Calculated properties

Crystal & Symmetry & Case & measured & Theory & Remark & Atomic volume [Å³ per atom] \\
\hline
Sr4LaMn5O13 & P2/m, monoclinic & - & - & r2SCAN+U & - & 12.6 \\
Ta8CuAuGa2 & P422 & - & - & PET-MAD-S 1.6 (machine-learned potential) & - & 16.9 \\
Pd3In & Pm-3m & - & - & MACE-MPA-0 (machine-learned potential) & - & 16.8 \\
dilithium oxide & P42/mnm, tetragonal & -1.5% uniaxial strain along [100] & unstrained Li2O (Fm-3m): volume = 8.19 Å³/atom (diffraction) & PET-MAD-S 1.6 (machine-learned potential) & - & 9.3 \\
CaZr2Ir2 & I4/mmm, tetragonal & - & - & DFT (r2SCAN) & - & 22.4 \\
MoSTe & P63mc & - & - & r2SCAN+rVV10 & - & 21.4 \\
fct PtFe & - & -0.8% biaxial strain in the (001) plane & unstrained PtFe (P4/mmm): volume = 13.80 Å³/atom (diffraction) & r2SCAN+rVV10 & not the ground state & 13.7 \\
Y2NiCu3 & Pmm2 & - & - & DFT (r2SCAN) & - & 17.9 \\
Ta4Co3 & P6/mmm, hexagonal & - & - & DFT (PBEsol) & - & 14.1 \\
Sc2TaNbO8 & Pnc2 & -1.2% biaxial strain in the (001) plane & - & DFT (r2SCAN) & - & 11.4 \\
InRuO4 & P2/c, monoclinic & - & - & DFT (r2SCAN) & - & 11.6 \\
copper indium selenide & R-3m, rhombohedral & - & CuInSe2 (I-42d): volume = 24.29 Å³/atom (diffraction) & DFT (r2SCAN) & - & 20.2 \\
Au2Al2Se3Te & C2, monoclinic & at 6 GPa & - & DFT (LDA) & - & 21.3 \\
Ca2PtPuO6 & C2/m, monoclinic & - & - & DFT (r2SCAN) & - & 14.1 \\
ZrCoGe & Pnma & - & - & DFT (r2SCAN) & - & 15.6 \\
CsAgCaBr4 & P21/m, monoclinic & - & - & r2SCAN+rVV10 & - & 33.3 \\